Calculations on Fe6GaMg (space group No. 123) with SevenNet-0 (machine-learned potential) yield a bulk modulus of 134 GPa. With r²SCAN+rVV10, we obtain for BaPbSe2 (space group No. 25) a formation energy of -1.5 eV per atom. With DFT (r2SCAN), we obtain for LaCu6Au6 (space group No. 71) a calculated band gap with spin-orbit coupling of 0.00 eV. With r²SCAN+SOC, we obtain for MnNi12Ga3 (space group No. 123) a spin magnetisation of 0.55 T. Calculations on AlTe (space group No. 225) (-0.75% axial strain in the [001] direction) with hybrid DFT (HSE06) yield a lowest optical phonon at the zone centre (negative if imaginary) of 126.7 cm⁻¹. Calculations on AgCdInSe3 (space group No. 8) with HSE06+SOC yield a undoped conductivity over relaxation time (600 K) of 0.0047 ×10¹⁸ per Ω m s and a undoped conductivity over relaxation time (900 K) of 0.081 ×10¹⁸ per Ω m s. With DFT (r2SCAN), we obtain for Ti4Ir5Zn (space group No. 123) a mean Bader charge (Ti) of 1.57 e, a mean Bader charge (Ir) of -1.36 e and a mean Bader charge (Zn) of 0.54 e. Calculations on MnIn2Cl2F2 (space group No. 12) with r²SCAN+U+rVV10 yield an exfoliation energy of 16.8 meV/Å², an exfoliation energy of 54 meV/atom, a layer ionisation energy of 5.94 eV and a layer electron affinity of 3.07 eV. Calculations on CaBi2Cu2O4Te2 (space group No. 139) with r²SCAN+rVV10 yield an interband ε2 (0.5 eV) of 11, an interband ε2 (0.75 eV) of 21, an interband ε2 (1 eV) of 11, an interband ε2 (1.25 eV) of 4.7, an interband ε2 (1.5 eV) of 2.4 and an interband ε2 (2 eV) of 1.5. With r²SCAN+rVV10, we obtain for C4H12AuN (space group No. 129) an energy above hull of 198 meV/atom, a cohesive energy of 3.79 eV/atom, a density of 3.00 g/cm³ and a formation energy with spin-orbit coupling of -0.037 eV/atom. With Boltzmann equation in r²SCAN, we obtain for Ba3Ta4O12 (space group No. 229) (remark: without scattering by electrons; metallic, and in good metals electrons carry most of the heat; the lattice part leaves out scattering by electrons, so may be too high) a ratio of the best direction's lattice thermal conductivity to the worst's at 300 K by the Boltzmann equation in r2SCAN of 1.00, a lattice thermal conductivity in r2SCAN at 300 K in the worst direction of 12.46 W/(m K) and a mean lattice thermal conductivity at 300 K by the Boltzmann equation in r2SCAN of 12.46 W/(m K). Calculations on LiAuP2 (space group C2/m) with SevenNet-0 (machine-learned potential) yield a shear modulus (Hill average) of 12.56 GPa, a Young's modulus (Hill average) of 33.15 GPa, a Poisson's ratio (Hill average) of 0.320, a longitudinal speed of sound in a polycrystal of 2.973 km/s, a transverse speed of sound in a polycrystal of 1.531 km/s and an elastic Debye temperature of 186.2 K. Calculations on Li2H4O2BrI (space group No. 25) (-0.5% axial strain in the [001] direction) with mTASK yield a calculated band gap of 7.2 eV. Calculations on Na4Li2ZrTi3Te9 (space group No. 156) (double counting: fixed, bands: r2scan, kelvin: 600) with r²SCAN+DMFT at 600 K with a fixed double counting, paramagnetic yield a paramagnet's gap by DMFT of 0.0 eV, a paramagnet's largest lasting local moment along one axis by DMFT of 1.05 μB and a largest instantaneous local moment along one axis by DMFT of 1.70 μB. With DFT (r2SCAN), we obtain for MgInGa2 (space group No. 63) a nearest neighbours (Ga–Ga) of 2.63 Å, a nearest neighbours (Mg–Ga) of 2.82 Å and a nearest neighbours (In–Ga) of 2.95 Å. With r²SCANh, we obtain for Rb2Mg2H4ClF (space group No. 139) a calculated band gap of 3.3 eV. With DFT (r2SCAN), we obtain for half-Heusler HfPdSn a mean Bader charge (Hf) of 1.71 e, a mean Bader charge (Pd) of -1.53 e and a mean Bader charge (Sn) of -0.18 e. Calculations on the (100) surface of L12 FeNi3 (space group No. 221) (outermost layer 2 Ni, subsurface FeNi) with DFT (r2SCAN) yield a work function of 4.7 eV. Calculations on the (021) surface of Y2Ni3Si5 (space group No. 72) (outermost layer Y2Ni3Si5, subsurface Y2Ni3Si5) with DFT (r2SCAN) yield a tensile surface stress averaged over directions of 2.3 N/m. With DFT (r2SCAN), we obtain for Ag2Au6Zn (space group No. 136) an absorption of a small sphere in water (400 to 700 nm) of 33 μm²/μm³ and an absorption of a small sphere in water (700 to 1350 nm) of 1.0 μm²/μm³. With DFT (PBEsol), we obtain for YInS3 (space group No. 62) a shear modulus (Hill average) of 15.69 GPa, a Young's modulus (Hill average) of 43.83 GPa, a Poisson's ratio (Hill average) of 0.397, a longitudinal speed of sound in a polycrystal of 4.437 km/s and a transverse speed of sound in a polycrystal of 1.837 km/s. With r²SCAN+rVV10, we obtain for CoSb2O3Br2 (space group No. 2) (remark: not the ground state; doubtful) a hole mass (harmonic mean over directions) of 1.998 m_e. With vdW-DF2, we obtain for InN (space group No. 216) ((001)-plane biaxial strain: +1.6%, cell clamped out of plane) (remark: without LO-TO splitting) a highest zone-center phonon frequency of 388 cm⁻¹. In experiments on InN (F-43m), the highest zone-centre phonon is 457 cm⁻¹ (film, Raman scattering). Calculations on Ga4As3Sb (space group No. 156) with GFN1-xTB (tight binding) yield a lowest optical phonon at the zone centre (negative if imaginary) of 27.34 cm⁻¹. With r²SCAN+SOC, we obtain for RuAsSe (space group P21/c) a valence spin splitting of 0.00 meV, a valence spin splitting coefficient α of 0.00 eV Å, a conduction spin splitting of 0.00 meV and a conduction spin splitting coefficient α of 0.00 eV Å. With PET-MAD-S 1.6 (machine-learned potential), we obtain for MgCd3SeTe3 (space group P3m1) (+0.75% uniaxial strain along [11-20]) a lowest optical phonon at the zone centre (negative if imaginary) of 21.21 cm⁻¹. With r²SCAN+rVV10 with HSE06 band edges, we obtain for TiN (100) [Fm-3m] on a BAs (100) [F-43m] substrate (remark: this method failed a lab check: a barrier's change between two metals on one substrate) an electron barrier of 1.47 eV and a hole barrier of 0.288 eV. Calculations on C4H14Ga2N2Se5 (space group C2/c) with r²SCAN+rVV10 shifted to the HSE06 gap yield a calculated onset above band gap of 0.31 eV, an onset of direct absorption at 10 per μm of 4.26 eV, a direct absorption at 589 nm of 0.00 per μm and an efficiency of an ideal solar cell 0.5 μm thick by direct absorption of 4.7 %. With r²SCAN+rVV10, we obtain for C7H13N3 (space group P-1) a formation energy of -0.1 eV per atom. With DFT (r2SCAN), we obtain for the (100) surface of FeCo2Sn3 (space group Pmma) a work function of 4.1 eV. With r²SCAN+U, we obtain for Cs2Cu3IrF12 (space group No. 166) a site moments (Ir) of 0.51 μB. With DFT (r2SCAN), we obtain for Pd12Au3Sn (space group No. 123) a states at the Fermi level of 0.94 per eV per atom.